{"formula": "trigonal Ba3Al2", "sg": "#164", "xc": "DFT (PBEsol)", "remark": "without LO-TO splitting", "top zone-centre optical mode [cm⁻¹]": 174}
{"formula": "trigonal CdHgSTe", "sg": "#156", "case": "+1% biaxial strain in the (11-20) plane", "xc": "DFT (PBEsol)", "remark": "without LO-TO splitting", "top zone-centre optical mode [cm⁻¹]": 237}
{"formula": "trigonal RbCu3Se2", "sg": "#164", "xc": "r²SCAN+rVV10", "remark": "without LO-TO splitting", "top zone-centre optical mode [cm⁻¹]": 341}
{"formula": "monoclinic NaFe3(SO4)2(OH)6", "sg": "#5", "xc": "r²SCAN+U", "remark": "without LO-TO splitting", "top zone-centre optical mode [cm⁻¹]": 3579}
{"formula": "tetragonal SrAgAsS4", "sg": "#82", "xc": "SevenNet-0 (machine-learned potential)", "remark": "without LO-TO splitting", "top zone-centre optical mode [cm⁻¹]": 377}
{"formula": "Mn3In2F8", "sg": "C2/m", "xc": "r²SCAN+U+rVV10", "remark": "without LO-TO splitting", "top zone-centre optical mode [cm⁻¹]": 398}
{"formula": "CsCl-type RhIn", "case": "-0.8% biaxial strain in the (110) plane", "xc": "DFT (LDA)", "remark": "without LO-TO splitting", "top zone-centre optical mode [cm⁻¹]": 197}
{"formula": "cubic ScCu4Au", "sg": "#216", "case": "on the lattice of ScNi4Au", "xc": "DFT (PBEsol)", "remark": "without LO-TO splitting", "top zone-centre optical mode [cm⁻¹]": 380}
{"formula": "tetragonal lead dioxide", "sg": "#87", "xc": "DFT (r2SCAN)", "remark": "without LO-TO splitting", "top zone-centre optical mode [cm⁻¹]": 628, "experiment": "PbO2 (P42/mnm): highest zone-centre phonon = 653 cm⁻¹ (Raman)"}
{"formula": "orthorhombic TaMo5", "sg": "#65", "xc": "EAM (force field)", "remark": "without LO-TO splitting", "top zone-centre optical mode [cm⁻¹]": 273}
{"formula": "cubic rhenium trioxide", "case": "at 3 GPa", "xc": "hybrid DFT (HSE06)", "remark": "without LO-TO splitting", "top zone-centre optical mode [cm⁻¹]": 741}
{"formula": "Na5Tm4Si4O16F", "sg": "I-4", "xc": "DFT (r2SCAN)", "remark": "without LO-TO splitting", "top zone-centre optical mode [cm⁻¹]": 986}
{"formula": "rock-salt PbSe", "sg": "Fm-3m", "xc": "SCAN", "remark": "too near zero to be told from an imaginary frequency; without LO-TO splitting", "top zone-centre optical mode [cm⁻¹]": 15, "experiment": "zone-centre TO phonon = 44 cm⁻¹ (300 K)"}
{"formula": "rhombohedral MgSc2GeO6", "sg": "#146", "xc": "MACE-MPA-0 (machine-learned potential)", "remark": "without LO-TO splitting", "top zone-centre optical mode [cm⁻¹]": 632}
{"formula": "trigonal SrFeRuO6", "sg": "#149", "xc": "r²SCAN+U", "remark": "without LO-TO splitting", "top zone-centre optical mode [cm⁻¹]": 676}
{"formula": "hexagonal Er3CuSnS7", "sg": "#173", "xc": "DFT (r2SCAN)", "remark": "without LO-TO splitting", "top zone-centre optical mode [cm⁻¹]": 393}
{"formula": "CsC2N5", "sg": "C2/c", "xc": "DFT (r2SCAN)", "remark": "without LO-TO splitting", "top zone-centre optical mode [cm⁻¹]": 2297}
{"formula": "tetragonal CoPt2Cu5", "sg": "#139", "xc": "EAM (force field)", "remark": "without LO-TO splitting", "top zone-centre optical mode [cm⁻¹]": 283}
{"formula": "tetragonal Y4HfRu", "sg": "#123", "xc": "DFT (PBEsol)", "remark": "without LO-TO splitting", "top zone-centre optical mode [cm⁻¹]": 185}
{"formula": "tetragonal AuGaS2", "sg": "#122", "case": "on the lattice of AgGaS2", "xc": "DFT (PBEsol)", "remark": "without LO-TO splitting", "top zone-centre optical mode [cm⁻¹]": 354}
{"formula": "trigonal C6H16ClN", "sg": "#159", "case": "at 1 GPa", "xc": "r²SCAN+D3(BJ)", "remark": "without LO-TO splitting", "top zone-centre optical mode [cm⁻¹]": 3145}
{"formula": "trigonal silver aluminum selenide", "sg": "#156", "case": "+1.5% uniaxial strain along [1-100]", "xc": "DFT (PBEsol)", "remark": "without LO-TO splitting", "top zone-centre optical mode [cm⁻¹]": 357}
{"formula": "trigonal LaHfNbO6", "sg": "#163", "xc": "SevenNet-l3i5+D3(BJ) (machine-learned potential)", "remark": "without LO-TO splitting", "top zone-centre optical mode [cm⁻¹]": 695}
{"formula": "tetragonal TaV2N3", "sg": "#123", "case": "on the lattice of TaNb2N3", "xc": "DFT (r2SCAN)", "remark": "doubtful; without LO-TO splitting", "top zone-centre optical mode [cm⁻¹]": 499}